{"formula": "calcium ferrite-type CaAl2O4", "sg": "Pnma", "xc": "HSE06", "volume [Å³/atom]": 9, "expt.": "CaAl2O4 (P21/c): volume 12.76 Å³/atom (diffraction)"}